First-principles data

Al2SrSiO6 in C2/c by r²SCAN => main component V_zz of the EFG tensor at Sr -10.9 ×10²¹ V/m², quadrupole asymmetry parameter for strontium 0.47, magnitude of C_Q(Sr) 80.3 MHz, highest-frequency Sr NQR line 13.1 MHz, main component V_zz of the EFG tensor at Al -3.20 ×10²¹ V/m², quadrupole asymmetry parameter for aluminum 0.78
Sc2InAl2N5 in Imm2 by HSE => calculated largest energy gap near the Fermi level 2.588 eV, calculated energy gap between occupied and unoccupied states 2.588 eV
Ga4Ag2Ca in C2/m by r²SCAN => ρ × λ (worst axis) 16.8 ×10⁻¹⁶ Ω m²
C3H10N9NaO5 in Pc by r2SCAN+rVV10 => b-axis hole effective mass 3.6 mₑ, hole mass parallel to the c-axis 14 mₑ
In3Sc10Sb3 in P-62m by r²SCAN => total DOS at the Fermi energy calculated with SOC 0.51 per eV per atom
Zn3MgO4 in Cm by r²SCAN => powder d_eff 5.15 pm/V, d_max for E(2ω) ∥ E(ω) 10.5 pm/V, nonlinear optical Miller delta δ_M 0.232 pm/V
In3Ga3Al2As8 in R3m, neutral Al-on-In antisite (site 1 of 3), 64-atom cell by r²SCAN => average outward relaxation of the first-neighbor shell around the defect -0.133 Å, maximum atomic displacement in the host lattice 0.158 Å
AgTlCs2Br6 in Fm-3m by PBE0 => calculated electronic band gap 0.8 eV [measured: band gap = 0.95 eV (double perovskite, direct, parity-forbidden transition)]
Ga7AlP4Sb4 in R3m by r²SCAN => calculated electronic band gap 0.0 eV
Bi2YLi3S6 in C2/m by r2SCAN shifted to the HSE06 gap + SOC => calculated energy difference ΔE (absorption onset minus band gap) 0.32 eV, E_onset (direct absorption, α = 10/μm) 2.43 eV, α_dir(589 nm) 0.00 per μm, ideal solar cell efficiency η (thickness L = 0.5 μm, direct absorption) 13.7 %
CuAlTeS in I212121 by r²SCAN => C11 95.8 GPa, C12 53.7 GPa, C13 55.0 GPa, C22 88.6 GPa, C23 54.8 GPa, C33 95.0 GPa
Sc8S5O7 in C2 by BEEF-vdW (remark: doubtful) => m_h* (harmonic average over directions) 0.826 mₑ
Rh3Tl2NaO8 in R3m by r²SCAN => plasma frequency ω_p 0.37 eV, RMS Fermi velocity 1.21 ×10⁵ m/s, electrical resistivity times electron MFP 496 ×10⁻¹⁶ Ω m², min. plasma freq. 0.33 eV, Drude plasma energy (maximum over directions) 0.44 eV, product of resistivity and electron mean free path along the most favourable axis 372 ×10⁻¹⁶ Ω m²
Ga3Ru in P42/mnm by HSE => calculated lowest direct band-gap energy E_dir 1.260 eV
AgZnSn in F-43m by SCAN+rVV10 => calculated electronic band gap 0.0 eV
Li2AuTl in F-43m by r²SCAN => plasma frequency ω_p 7.16 eV, RMS Fermi velocity 10.9 ×10⁵ m/s, electrical resistivity times electron MFP 10.6 ×10⁻¹⁶ Ω m²
Au3Mg2Ba in Cmcm by r²SCAN => d_NN(Mg–Au) 2.69 Å, d_NN(Ba–Au) 3.41 Å
Gd4C2Br3 in Pnma by r²SCAN => 5d orbital population per Gd atom (occupied states) 1.9, Gd 5d-band center vs. E_F (occupied states) -3.26 eV, 4f orbital population per Gd atom (occupied states) 7.0, Gd 4f-band center vs. E_F (occupied states) -5.35 eV, 2p orbital population per C atom (occupied states) 3.3, C 2p-band center vs. E_F (occupied states) -2.03 eV
Hg3NpSe2Cl6 in C2/m, 237Np Mössbauer spectrum by r²SCAN => chemical isomer shift of neptunium with respect to NpAl2 -5 mm/s
MnRuIrGa in R3m by r²SCAN => atomic volume 14 Å³ per atom
Mg3LuCaLiN4 in P1 by r²SCAN => calculated electronic band gap 2.6 eV
SbAsSe3 in Pnma, substitutional Te on the Sb site by r2SCAN+rVV10 with HSE06 band edges => (-1/+1) CTL above the VBM 0.64 eV, (-1/+1) CTL below the CBM 0.30 eV
Sr2STe in R3m by r²SCAN => calculated electronic band gap 2.0 eV
LaOBr in P4/nmm by r2SCAN+rVV10 => calculated electronic band gap 4.2 eV [measured: band gap = 5.35 eV (powder, diffuse reflectance)]